Within DFT (r2SCAN), beta-Mg2Si (under biaxial strain of +3% in the (110) plane) is found to have a volume of 22 Å³/atom. In the lab, unstrained Mg2Si (Fm-3m) shows a volume of 21.22 Å³/atom (diffraction).